Crystal; Symmetry; Case; Method; Result; experiment
GaLiSi2O6 clinopyroxene; C2/c; -; DFT-HSE06; magnetic moment 0.00 Bohr magnetons per atom; -
lithium calcium nitride LiCa2N3; P6_3/mmc; -; DFT-PBE; "calculated density 2.60 g/cm^3; formation energy ΔEcp relative to the most competing phases -23 meV/atom; cohesive energy 4.13 eV atom⁻¹; density of states at the Fermi level 0.28 per eV per atom"; -
lead zirconium oxide Pb3ZrO8; R-3; -; DFT-HSE06; calculated Eg (direct) 1.80 eV; -
NbIrAl intermetallic; Cmcm; -; DFT-r2SCAN; "calculated density 11.21 g/cm^3; formation energy ΔEcp relative to the most competing phases 92 meV/atom; cohesive energy 6.40 eV atom⁻¹; density of states at the Fermi level 0.71 per eV per atom"; -
BeTl2SiTe4; I-42m; -; r2SCAN+rVV10; "calculated density 6.79 g/cm^3; formation energy ΔEcp relative to the most competing phases 3 meV/atom; cohesive energy 3.23 eV atom⁻¹"; -
Mg2Pd intermetallic; Pnma; -; r2SCAN, from the optical spectrum; Drude plasma frequency 6.46 eV; -
K2NbO3(OH); Cm; -; PBE0; volume per atom 13.8 A^3/atom; -
protactinium nickel indium telluride Pa2NiIn4Te2; I4/mmm; -; DFT-r2SCAN; "maximum on-site magnetic moment 1.06 Bohr magnetons; net magnetization 0.00 T; magnitude of the spin polarisation P at the Fermi energy 0.0 %; ferromagnetic stabilization energy relative to the lowest competing magnetic order -53 meV per magnetic atom"; -
Pd(NH2)2; Immm; -; the Bethe-Salpeter equation (on r2SCAN's bands); "Bethe-Salpeter binding energy Eb of the first singlet exciton 1.742 eV; first bright exciton energy above S1 1066 meV; energy difference ΔE between the first non-dark singlet state and the lowest singlet state 1066 meV; total oscillator strength of the first bright excitonic transition 1.47 per nm³; oscillator strength of the first bright exciton along its strongest polarization direction 4.4 per nm³; singlet–triplet energy gap ΔEST 395.1 meV"; -
A15 IrNb3; -; -; PET-OMAD-S (machine-learned potential); compression modulus 206 GPa; -
antiperovskite InSc3N; -; -; DFT (LDA); volume per atom 16.6 A^3/atom; volume 17.60 Å³/atom (diffraction)
BTaO4; I4_1/amd; (1 0 0)-oriented surface, 9.3 Å thick film; DFT-r2SCAN; surface ionization energy 7.58 eV; -